Simulation summary

CsIrPbH6 (cesium iridium lead hydride) (space group P3m1); r2SCAN; volume: 16 Å³/atom
Cm3SbO7 (space group Cmcm); r2SCAN; volume: 14 Å³/atom
CsReF6 (cesium rhenium fluoride) (space group R-3m); MACE-MPA-0 (machine-learned potential); volume: 21 Å³/atom; vs experimental value: CsReF6 (R-3): volume 18.11 Å³/atom (diffraction)
Ga-Al compound Ga3Al13 (space group Amm2); r2SCAN; volume: 16 Å³/atom
Ni-Cu-Al compound NiCu5Al6 (space group Cmmm); r2SCAN; volume: 13 Å³/atom
In2TeS2 (space group Cc); r2SCAN+rVV10; volume: 29 Å³/atom
Cr-Co-Ru-Ga compound CrCoRuGa (space group F-43m); r2SCAN; volume: 13 Å³/atom
Sr3PdAs4 (strontium palladium arsenide) (space group Immm), biaxially strained by +1.2% in the (001) plane; MACE-MPA-0 (machine-learned potential); volume: 28 Å³/atom